rock-salt BaSe: calculated and measured properties

Volume. Calculations give 36.51 Å³/atom with HSE, 34.21 Å³/atom with DFT-LDA, 37.08 Å³/atom with MACE-MPA-0 (machine-learned potential), 35.35 Å³/atom with HSEsol, 35.96 Å³/atom with PET-MAD-S 1.6+D3(BJ) (machine-learned potential), 35.31 Å³/atom with PET-OMAD-S (machine-learned potential), 34.62 Å³/atom with PBEsol+D3, 36.32 Å³/atom with MS2, 36.71 Å³/atom with r²SCAN, 35.14 Å³/atom with GGA-PBEsol, 37.63 Å³/atom with BEEF-vdW, 37.02 Å³/atom with GGA-PBE, 35.12 Å³/atom with PBEsol+SOC and 36.52 Å³/atom with PBE0. Measurements give 35.94 Å³/atom (diffraction).

Static dielectric constant. Calculations give 13.72 with GGA-PBEsol, 13.48 with DFT-LDA, 13.3 with PBE+D3, 12.2 with HSEsol, 11.8 with r2SCAN+rVV10, 14.9 with BLYP, 13.1 with revPBE+D3, 11.9 with r2SCAN and r2SCAN+rVV10, 14.23 with GGA-PBE, 15.4 with RPBE, 12.3 with r²SCAN, 12.5 with HSE, 15.1 with revPBE and 12.4 with PBE0. Experiment gives 10.7.

TO phonon. Calculations give 107 cm⁻¹ with SCAN, 110 cm⁻¹ with vdW-DF-cx, 105 cm⁻¹ with MS2, 117 cm⁻¹ with HSE06+D3, 107 cm⁻¹ with r²SCAN, 105 cm⁻¹ with HSE, 108 cm⁻¹ with r2SCANh, 106 cm⁻¹ with PET-OMAD, harmonic, on a structure that the potential relaxed and DFT didn't, 101 cm⁻¹ with AM05, 108 cm⁻¹ with rev-vdW-DF2, 99.2 cm⁻¹ with GGA-PBE, 105 cm⁻¹ with PBE0, 107 cm⁻¹ with GGA-PBEsol and 108 cm⁻¹ with PBE+D3. In the lab it is 100 cm⁻¹.

Lattice constant a. Calculations give 6.591 Å with optB86b-vdW, 6.789 Å with vdW-DF2, 6.585 Å with AM05, 6.775 Å with BLYP, 6.658 Å with GGA-PBE, 6.557 Å with GGA-PBEsol, 6.647 Å with r²SCAN, 6.636 Å with PBE0, 6.62 Å with optB88-vdW, 6.482 Å with DFT-LDA, 6.734 Å with B3LYP, 6.635 Å with HSE, 6.702 Å with BEEF-vdW and 6.622 Å with r2SCAN-L. Measurements give 6.633 Å (cubic) and 6.59 Å (rock salt).

Entropy at 300 K. Calculations give 89.44 J/(K mol BaSe) with DFT-LDA, 93.54 J/(K mol BaSe) with GGA-PBE, 93.38 J/(K mol BaSe) with PET-OMAD-S (machine-learned potential), 91.24 J/(K mol BaSe) with GGA-PBEsol and 91.16 J/(K mol BaSe) with r²SCAN. Experiment gives 89.6 J/(mol K) (standard entropy, 298 K), 91 J/(mol K) (standard entropy, cubic) and 90.8 J/(mol K) (standard entropy, B1, 298.15 K).

Cohesive energy. Calculations give 4.65 eV/atom with diffusion Monte Carlo on cohesion (with LDA's fixed nodes), 4.63 eV/atom with AFQMC on cohesion (with the RPA's size correction), 4.86 eV/atom with r2SCAN+rVV10, 4.34 eV/atom with GGA-PBE, 4.46 eV/atom with the RPA on formation and cohesion (on r2SCAN's orbitals) and 4.67 eV/atom with r²SCAN. In the lab it is 191 kcal/mol, or 4.14 eV per atom (298 K).